Task: estimate the DFT (r2SCAN) result for B₂La₃LiO₈ (space group P3̄m1, trigonal).
Answer: calculated energy band gap 4.72 eV

Q: What does DFT (r2SCAN) give for intermetallic Pd₂MnGa (space group I4/mmm, tetragonal)?
A: The calculated energy band gap is 0.00 eV.

Q: What does PBEsol0 give for Ca2TeO (space group P4/mmm)?
A: The calculated energy band gap is 3.14 eV.

Task: estimate the hybrid DFT (HSE06) result for CH₆MnN₁₀ (space group P2₁/c, monoclinic).
Answer: calculated energy band gap 4.00 eV

Q: What does DD-r2SCANH with spin-orbit coupling give for Mo2Sb2O11 (space group R32)?
A: The calculated energy band gap is 5.89 eV.

Task: estimate the hybrid DFT (HSE06) result for zinc-blende boron monophosphide (space group F4̄3m, cubic).
Answer: calculated energy band gap 1.96 eV
Experiment gives it a band gap of 2.0 eV (300 K).

Task: estimate the hybrid DFT (HSE06) result for terbium sesquiselenide (space group Pnma, orthorhombic) (remark: 4f levels left out).
Answer: calculated energy band gap 0.96 eV

Q: What does DFT (r2SCAN) give for intermetallic Mg₅Pd₄Ni (space group P4/mmm, tetragonal)?
A: The calculated energy band gap is 0.00 eV.

Q: What does HSEsol give for the (101̄1) face of intermetallic Ti₂V₄W₃ (space group P3̄m1, trigonal) (10.2 Å slab)?
A: The calculated energy band gap is 0.00 eV.

Task: estimate the DFT-PBEsol result for TiAgZnIn (space group P4mm).
Answer: calculated energy band gap 0.00 eV

Task: estimate the DFT (r2SCAN) result for intermetallic NaCa₂Ga₄ (space group Immm, orthorhombic) ((100) biaxial strain, ε = -0.75%).
Answer: calculated energy band gap 0.00 eV

Q: What does DFT (r2SCAN) give for ordered ScSe₀.₅S₀.₅ (space group R3m, rhombohedral)?
A: The calculated energy band gap is 0.00 eV.

Task: estimate the DFT-PBEsol result for Zn2SnSiO6 (space group R3).
Answer: calculated energy band gap 2.08 eV

Task: estimate the hybrid DFT (HSE06) result for C₁₂H₁₃BrO₂ (space group C2, monoclinic).
Answer: calculated energy band gap 5.05 eV

Q: What does hybrid DFT (HSE06) give for ZrPoS (space group P3m1)?
A: The calculated energy band gap is 0.00 eV.

Task: estimate the hybrid DFT (HSE06) result for GePtSi₂Sr (space group I4mm, tetragonal).
Answer: calculated energy band gap 0.00 eV

Q: What does GW (G₀W₀@HSE06) give for CGe₂Si₅ (space group I4̄2m, tetragonal)?
A: The calculated energy band gap is 0.92 eV.

Task: estimate the r2SCAN+rVV10 result for the potassium neptunium iodide K₂NpI₆ (space group R3̄, rhombohedral).
Answer: calculated energy band gap 1.47 eV

Q: What does hybrid DFT (HSE06) give for intermetallic Mn₃Co₄Ru₂Bi₃ (space group Imm2, orthorhombic)?
A: The calculated energy band gap is 0.00 eV.

Task: estimate the hybrid DFT (HSE06) result for the lithium zinc fluoride LiZn₅F₁₂ (space group Cmmm, orthorhombic).
Answer: calculated energy band gap 0.00 eV

Q: What does hybrid DFT (HSE06) give for Pa2H2Te3 (space group Immm)?
A: The calculated energy band gap is 0.26 eV.

Task: estimate the hybrid DFT (HSE06) result for PdCuTe2Se2 (space group P2) (4 + 4 superlattice).
Answer: calculated energy band gap 0.00 eV

Q: What does HSE03 give for ordered Ba₂.₅Sr₀.₅LaIn₄ (space group I4/mmm, tetragonal) ((100) biaxial strain, ε = +2%)?
A: The calculated energy band gap is 0.00 eV.

Task: estimate the r2SCAN+rVV10 result for potassium bismuthate (space group C2/m, monoclinic) (NSP calculation).
Answer: calculated energy band gap 1.75 eV
In the lab, KBiO3 (phase not stated) shows a band gap of 2.04 eV.